With DFT (PBEsol), we obtain for Hf₄NbC₅ [I4/m] an average volume per atom of 11.9 Å^3/atom. Calculations on Ag₈CuSn₃ [P3m1] with DFT (PBEsol) yield a ΔE_f of 0.11 eV atom⁻¹. Calculations on C15 TaCo₂ with DFT (PBE) yield a total magnetic moment per atom of 0.23 μB/atom. Calculations on Cu3VTeS3 [R3m] (at 600 K) with DFT (r2SCAN) yield a median mean free path Λ of thermal energy carriers of 50 nm, a median velocity of the phonons responsible for heat conduction of 2.1 km/s and a median τ of heat-carrying phonons of 22 ps. With r2SCAN+rVV10, we obtain for SrHfAs₂ [R3̄m] a ΔE_f of -1.34 eV atom⁻¹. Calculations on Sc5Pb3 [P63/mcm] with PET-OMATPES (a learned potential that was trained on r2SCAN), at its own relaxed structure and not DFT's yield an average volume per atom of 24.4 Å^3/atom. In the lab, it shows a volume of 23.90 Å³/atom (diffraction). Calculations on an ultrathin sheet of Bi₂Sb₄SeTe₈ [Cm] (2L) with r2SCAN+D3(BJ) yield a cleaving energy of 0.31 J/m^2. With r2SCAN+SOC, we obtain for Ti2GaC [R3m] a N(E) within ~0.2 eV of E_F of 0.293 states/eV per atom and a mean carrier speed at the Fermi energy of 4.764 10⁵ m/s. With DFT (r2SCAN), we obtain for substitutional aluminum on the gallium site in Sc₄Ru₂GaSn [R3̄m] (substituted fraction x = 1/4) a lattice constant a of 4.682 Å, a unit-cell parameter c of 23.06 Å, an average distance from the dopant site to its 8 nearest neighbors of 2.847 Å and a volume change per atom of 0.227 %. With SevenNet-l3i5 (machine-learned potential), we obtain for Ta₂MnPt₉ [P4/mmm] a lowest zone-center optical phonon frequency (negative if imaginary) of 41.55 cm-1. Calculations on a-Si₀.₅₄La₀.₃₈Sc₀.₀₈O₁.₂₄N₀.₃₅ with hybrid DFT (HSE06) (remark: a learned potential made the glass) yield a calculated bandgap with tail states of 4.419 eV. With DFT (LDA), we obtain for CsCdP [P6₃/mmc] a lowest zone-center optical phonon frequency (negative if imaginary) of 43.91 cm-1. Calculations on ottemannite (tin sesquisulfide) [Pnma] with DFT (r2SCAN) yield a calculated bandgap of 1.03 eV. When Sn2S3 (Pnma) is measured, the band gap is 1.09 eV. Calculations on Nb₆SbTe [Pm3̄] with DFT (r2SCAN) yield an elastic shear modulus of 92.4 GPa, a Young's modulus E of 237 GPa, a negative ratio of transverse to axial strain of 0.28, a density ρ of 9.14 g/cm3, a bulk modulus of 181 GPa and an A_U of 0.18. With DFT (r2SCAN), we obtain for a neutral copper-site vacancy in Cu₂ZnSiTe₂S₂ [C2] a change in total cell magnetization due to one vacancy of 0.00 μB. Calculations on Nb₂CrRh [P4/mmm] with DFT (r2SCAN) yield a small-sphere absorption in water over the 400–700 nm range of 9.6 μm²/μm³ and a small-sphere absorption in water over the 700–1350 nm range of 3.1 μm²/μm³.